We ran r2SCAN+rVV10 on C10H12N4O3 [P21] and found that its volume per atom is 8.3 A^3/atom.
We ran r²SCAN on Ag3Cu3Pt [Cmcm] ((100) in-plane biaxial strain of +1%) and found that its volume per atom is 14.7 A^3/atom.
When YSc2In2N5 [Cm] is calculated with r²SCAN, the volume per atom is 12.6 A^3/atom.
We ran GGA-PBEsol on Ru2AlB2 [Cmmm] and found that its volume per atom is 10.4 A^3/atom.
When ZnScGaO4 [P4322] is calculated with r2SCAN+rVV10, the volume per atom is 11.0 A^3/atom.
We ran r²SCAN on Li2CdSnS4 [Pmn21] and found that its volume per atom is 22.8 A^3/atom. When Li2CdSnS4 (Pmn21) is measured, the volume is 22.48 Å³/atom (296 K, diffraction).
When Hg4Se3Te [R3m] (+1% biaxial strain in the (0001) plane) is calculated with OFR2, the volume per atom is 30.8 A^3/atom.
When CoSn2 [I4/mcm] is calculated with CHGNet 0.3.0 (machine-learned potential), the volume per atom is 18.9 A^3/atom. In experiments on it, the volume is 18.42 Å³/atom (diffraction).
We ran r2SCAN-L on LaAg5Te4 [C2/m] and found that its volume per atom is 29.0 A^3/atom.
When MnCu14Al [P4/mmm] is calculated with r²SCAN, the volume per atom is 11.8 A^3/atom.
When NaMnAsO4 [I-4] is calculated with GGA-PBEsol, the volume per atom is 15.6 A^3/atom. As measured, NaMnAsO4 (Pnma) has a volume of 12.76 Å³/atom (diffraction).
When AgPuO(PO4) [C2/c] is calculated with r²SCAN, the volume per atom is 15.0 A^3/atom.